V2CrNi in P4/mmm
functional: r2SCAN meta-GGA
real relative permittivity (n² − k²) at 633 nm: 8.2
imaginary part of the relative permittivity at 633 nm: 26

rubidium manganese selenide (RbMnSe2) in I-4m2
functional: r2SCAN+rVV10
modulus of rigidity: 15.0 GPa
modulus of elasticity in tension: 39.1 GPa
Poisson's ratio: 0.30
volumetric mass density: 4.47 g cm⁻³
bulk modulus: 32.6 GPa
universal anisotropy index (5G_V/G_R + K_V/K_R − 6): 0.96

copper indium sulfide (Cu3InS4) in Pmn2_1
functional: r2SCAN meta-GGA
average Bader charge of Cu: 0.63 e
average Bader charge of In: 1.31 e
average Bader charge of S: -0.80 e

Ca-Pd-Ga compound CaPd2Ga in P6_3/mmc
functional: r2SCAN meta-GGA
ħω_p (intraband, unscreened): 6.09 eV
smallest eigenvalue of the unscreened plasma frequency tensor: 4.70 eV
energy of the lowest-lying plasmon: 10.94 eV
−Re(ε)/Im(ε) at a wavelength of 633 nm: 0.95
solar energy absorption of an opaque layer: 31 %
fraction of daylight transmitted by a 10-nm-thick film: 47 %

potassium bromate in R3m
functional: r2SCAN meta-GGA
energy above hull (E_hull): 145 meV atom⁻¹
cohesive energy E_c: 2.81 eV atom⁻¹
volumetric mass density: 3.28 g cm⁻³
measured: density 3.27 g/cm³ (hexagonal, 298 K)

monocalcium aluminate in P2_1/m
functional: a hybrid's calculation of manganese's light (HSE06 ΔSCF on r2SCAN+U's structure, scaled to measurement)
photon energy of Mn(II) emission: 1.821 eV

titanium selenide (Ti5Se4) in I4/m
functional: HSE06 hybrid DFT
calculated bandgap energy: 0.00 eV

ZnBeSe2 in P-4m2, (001) surface, ending in half a plane of Be over Se, from the bulk band edges
functional: HSE06 hybrid DFT
VBM depth below vacuum: 6.02 eV

vanadium telluride (V9Te8) in P1
functional: r2SCAN meta-GGA
magnetization M: 0.00 Bohr magnetons per atom

Ca2CuScO3Se in P4/nmm
functional: r2SCAN meta-GGA
energy above hull (E_hull): 87 meV atom⁻¹
cohesive energy E_c: 5.55 eV atom⁻¹
volumetric mass density: 4.35 g cm⁻³

chromium neptunium sulfide (CrNp8S17) in C2/m
functional: r2SCAN meta-GGA
abs(m_spin) on Cr (SOC): 2.65 Bohr magnetons
net spin moment μ_S from a spin-orbit calculation: 26.96 μB per formula unit

terbium chromate(V) in I4_122
functional: r2SCAN+U
elastic constant C11: 239 GPa
elastic constant C12: 60.4 GPa
elastic constant C13: 91.8 GPa
elastic constant C33: 326 GPa
elastic constant C44: 50.3 GPa
elastic constant C66: 15.9 GPa

iron nickel platinum nitride (FeNi2PtN) in P4/mmm
functional: r2SCAN meta-GGA
electric field gradient V_zz at N: -0.84 ×10²¹ V/m²
electric field gradient asymmetry η at the nitrogen nucleus: 0.00
magnitude of the N quadrupole coupling constant: 0.414 MHz
highest nuclear quadrupole resonance frequency of nitrogen: 0.311 MHz

Rb-In-Bi compound Rb3In2Bi3 in Cmcm
functional: r2SCAN+rVV10
In–Bi nearest-neighbor distance: 3.02 Å
Rb–Bi nearest-neighbor distance: 3.49 Å

strontium cerium zinc sulfide (Sr2CeZnS5) in Cmc2_1
functional: HSE06 hybrid DFT
calculated bandgap energy: 1.83 eV

Ir-Pt-Zn compound IrPt3Zn4 in P4/mmm
functional: r2SCAN meta-GGA
spectral reflectance R(λ) at 450 nm: 51 %
spectral reflectance R(λ) at 550 nm: 57 %
spectral reflectance R(λ) at 633 nm: 63 %
spectral reflectance R(λ) at 650 nm: 63 %

Zr-Cu-Ag compound ZrCuAg2 in Pmm2
functional: r2SCAN meta-GGA
magnitude of the Cu quadrupole coupling constant: 4.79 MHz
highest nuclear quadrupole resonance frequency of copper: 2.41 MHz

LaRuPd2Ga4 in R-3m
functional: r2SCAN meta-GGA
average Bader charge of La: 1.48 e
average Bader charge of Ru: -0.61 e
average Bader charge of Pd: -0.81 e
average Bader charge of Ga: 0.19 e

rubidium sodium cerium oxide (RbNaCeO3) in P2_1/m
functional: r2SCAN shifted to the HSE06 gap
589 nm refractive index for polarization 38° off the c-axis: 1.75
n(589 nm) at 52° from the a axis: 1.89
refractive index at 589 nm for light polarized along b: 1.91

dihydroxyaluminum sodium carbonate in Imma, free holes
functional: r2SCAN with spin–orbit coupling
remark: The holes are so heavy that they may hop rather than move in bands, which the calculation assumes
thermopower at 300 K for a doping level of 1e+18 cm⁻³: 763 μV/K
thermopower at 300 K for a doping level of 1e+19 cm⁻³: 564 μV/K
thermopower at 300 K for a doping level of 1e+20 cm⁻³: 366 μV/K
thermopower at 300 K for a doping level of 1e+21 cm⁻³: 172 μV/K

Ir-Rh compound Ir2Rh in Immm, (001) surface, 16.2 Å thick film
functional: HSE06 hybrid DFT
calculated bandgap energy: 0.00 eV

silver indium gallium telluride (Ag2InGaTe4) in I-4, (101) surface, Te termination above Ga, Te and In, from the bulk band edges
functional: HSE06 hybrid DFT
surface EA: 4.36 eV

hexagonal LaZn5(10-10)/monoclinic La2Si2O7(001)
functional: r2SCAN+rVV10 with HSE06 band edges
remark: this method failed a lab check: a barrier's change between two metals on one substrate
n-type Schottky barrier: 1.81 eV
p-type Schottky barrier: 5.14 eV

Zr3Cu4Ge6 in I4/mmm
functional: r2SCAN meta-GGA
DOS(E_F): 0.23 per eV per atom